crystal	symmetry	case	functional	remark	result	experiment
YSc3O6	No. 148	-	HSE06+BSE	-	EB of the lowest-lying direct exciton 0.706 eV; optical gap (lowest bright exciton) 5.239 eV; refractive index at 589 nm including excitonic effects 2.097	-
scheelite-type CaWO4	-	under uniaxial strain of +2% in the [001] direction	mBEEF	-	atomic volume 14 Å^3/atom	unstrained CaWO4 (I41/a): volume = 13.03 Å³/atom (diffraction)
non-crystalline C55B35Si10 (density 2.907 g/cm³)	-	-	r2SCAN+rVV10	a learned potential made the glass	harmonic lattice specific heat CV at 100 K 0.125 J g⁻¹ K⁻¹; harmonic lattice specific heat CV at 150 K 0.291 J g⁻¹ K⁻¹; harmonic lattice specific heat CV at 200 K 0.479 J g⁻¹ K⁻¹; harmonic lattice specific heat CV at 250 K 0.664 J g⁻¹ K⁻¹; harmonic lattice specific heat CV at 300 K 0.834 J g⁻¹ K⁻¹; harmonic lattice specific heat CV at 400 K 1.11 J g⁻¹ K⁻¹	-
C15H6BrF4N	P-1	-	r2SCAN+rVV10	-	me* 2.50 m0	-
CrAsP	No. 12	-	r2SCAN	-	theoretical density 6.01 g/cm^3	-
Cr(110)/YF3(111) (β-YF3 structure) interface	-	-	r2SCAN+rVV10	this method failed a lab check: a work of adhesion's change between two substrates	interfacial cleavage energy 1.01 J m-2; effective work of adhesion min(W_sep, 2γ_metal) 1.01 J m-2; Young's contact angle 133 degrees	-
TlV2(P2O7)2	No. 2	-	r2SCAN+U	-	effective valence band density of states (300 K) 1.7e+20 cm^-3; separation of the two highest valence bands in the VBM spin channel 0.04 eV; separation of the valence-band edges of the two spin channels 1.14 eV	-
LiSi3B6	No. 64	-	r2SCAN	-	theoretical density 2.35 g/cm^3; formation energy ΔEcp relative to the most competing phases 31 meV atom⁻¹; cohesive energy 5.42 eV/atom	-
TlCeSe2	No. 166	-	r2SCAN+rVV10	-	shear modulus 21.9 GPa; modulus of elasticity 55.8 GPa; Poisson's ratio σ 0.28; theoretical density 6.73 g/cm^3; bulk modulus 41.4 GPa; universal anisotropy 1.0	-
Na4SrSi3O9	No. 155	-	r2SCAN	-	energy above hull (E_hull) 36 meV atom⁻¹; cohesive energy 5.42 eV/atom; theoretical density 3.08 g/cm^3	-
IrBrF2	C2/m	-	HSE06	-	theoretical monolayer band gap 3.25 eV	-
Hf3TiS2Se6	No. 12	-	HSE06+D3	-	lattice constant a 14.01 Å; b-axis length 3.661 Å; lattice parameter c 12.66 Å; theoretical density 6.429 g/cm^3; average nearest-neighbour interatomic distance 2.566 Å; angle between the a and c axes of the conventional cell 116.8 degrees	-
Na2Co(SeO4)2·2H2O	No. 2	evaluated at temperature T = 300 K	r2SCAN+U	-	lattice contribution to the thermal conductivity parallel to a 2.4 W/m·K; lattice thermal conductivity along the b axis 1.9 W/m·K; lattice thermal conductivity along the c axis 1.4 W/m·K	-
KPbIrH6	No. 216	-	LC-ωPBE	-	theoretical smallest direct gap 7.910 eV; elastic tensor component C11 69.44 GPa; elastic tensor component C12 28.19 GPa; elastic tensor component C44 -20.49 GPa	-
KPd2O3	No. 166	evaluated at temperature T = 300 K	r2SCAN	-	phonon thermal conductivity (κph) 8.6 W/m·K; kL (no isotope scattering) 8.9 W/m·K; κ_lat (grain size 100 nm) 5.8 W/m·K; lattice thermal diffusivity (D_lat) 4.3 mm²/s; CV per unit volume 1.99 MJ/(m³ K); mode-heat-capacity-weighted average anharmonic linewidth as a percentage of frequency 0.88	-
Y2Rh4Zn2B	No. 139	-	r2SCAN	-	mean Y Bader volume 13.3 Å3; mean Rh Bader volume 19.4 Å3; mean Zn Bader volume 13.5 Å3; mean B Bader volume 8.1 Å3	-
CrZrTe4	No. 10	-	r2SCAN+rVV10	-	shortest Cr–Te bond length 2.74 Å; shortest Zr–Te bond length 2.86 Å	-
LaCu2BiO2Se2	No. 99	-	AM05	without LO-TO splitting	highest-frequency Γ mode without LO–TO splitting 423 1/cm	-
Ti2V3C4	No. 12	P = 12 GPa	PBEsol	without LO-TO splitting	highest-frequency Γ mode without LO–TO splitting 786 1/cm	-
ilmenite-type NaBiO3	-	evaluated at temperature T = 600 K	r2SCAN	-	a-axis lattice thermal conductivity of a single 100 nm grain 2.5 W/m·K; κL along b in a single 100 nm grain 2.5 W/m·K; c-axis κph within one 100 nm crystallite 1.0 W/m·K	-
Ba2H3I	No. 164	-	r2SCAN	-	electron Fröhlich coupling constant 1.61; electron polaron binding energy 112 meV; electron effective mass including polaronic renormalisation 0.68 m0; hole Fröhlich coupling constant 1.73; binding energy E_pol of a hole polaron 116 meV; effective LO phonon energy ħω_LO 68 meV	-
Y2Ir2Al3	C2/m	-	r2SCAN	-	absorption cross section per particle volume (C_abs/V) for a small sphere immersed in water, 400 to 700 nm 18 μm²/μm³; absorption cross section per particle volume (C_abs/V) for a small sphere immersed in water, 700 to 1350 nm 6.1 μm²/μm³	-
ZnCm2TiO6	P21/c	-	r2SCAN	-	occupation n_3d per Zn atom 9.9; mean energy of the filled zinc 3d states measured from the valence band edge -4.64 eV; Cm 6d electron count per atom (filled states) 1.2; centre of the filled Cm 6d band with respect to the valence band maximum -3.23 eV; Cm 5f electron count per atom (filled states) 7.1; centre of the filled Cm 5f band with respect to the valence band maximum -0.76 eV	-
Ba4MgSi2N6	No. 70	-	r2SCAN	-	electron Fröhlich coupling constant 2.54; electron polaron binding energy 110 meV; electron effective mass including polaronic renormalisation 1.5 m0; effective LO phonon energy ħω_LO 42 meV	-
BaMgSe2	Pnma	-	HSE06	-	theoretical VBM–CBM gap 2.5 eV	-
non-crystalline Sb35Ge26Se39	-	-	r2SCAN+rVV10	a learned potential made the glass	mass per unit volume 5.27 g/cm^3	-
RbAgTiF6	No. 149	-	r2SCAN	-	Vzz(Rb) -0.114 ×10²¹ V/m²; Rb quadrupolar asymmetry parameter ηQ 0.00; absolute value of eQV_zz/h at the rubidium nucleus 0.367 MHz; Rb NQR frequency ν_NQR (highest line) 0.183 MHz; Vzz(Ag) 5.07 ×10²¹ V/m²; Ag quadrupolar asymmetry parameter ηQ 0.00	-
La6P5F	C2/m	(001) surface, ending in half a plane of P2F over 3 La	r2SCAN+rVV10	-	surface energy 1.3 J m-2	-
Sc3Pd2	No. 123	-	r2SCAN	-	shear modulus 40.6 GPa; modulus of elasticity 107 GPa; Poisson's ratio σ 0.31; theoretical density 5.96 g/cm^3; bulk modulus 95.5 GPa; universal anisotropy 0.04	-
GeSe2	No. 92	-	r2SCAN+rVV10	-	atomic volume 27 Å^3/atom	-
Ca2NbN3	No. 15	vacancy on the Ca sublattice (V_Ca), at the chemical potential limit most favorable to the defect	r2SCAN with HSE06 band edges	-	formation energy at the VBM for charge state +4 2.59 eV; formation energy at the VBM for charge state +1 3.41 eV; formation energy at the VBM for charge state -2 4.38 eV	-
Sr2PtO3	No. 71	CB electrons	HSE06 with spin–orbit coupling	-	(PF/τ)_max (300 K) 36 ×10¹⁰ W/(m K² s); (PF/τ)_max (600 K) 67 ×10¹⁰ W/(m K² s); (PF/τ)_max (900 K) 97 ×10¹⁰ W/(m K² s)	-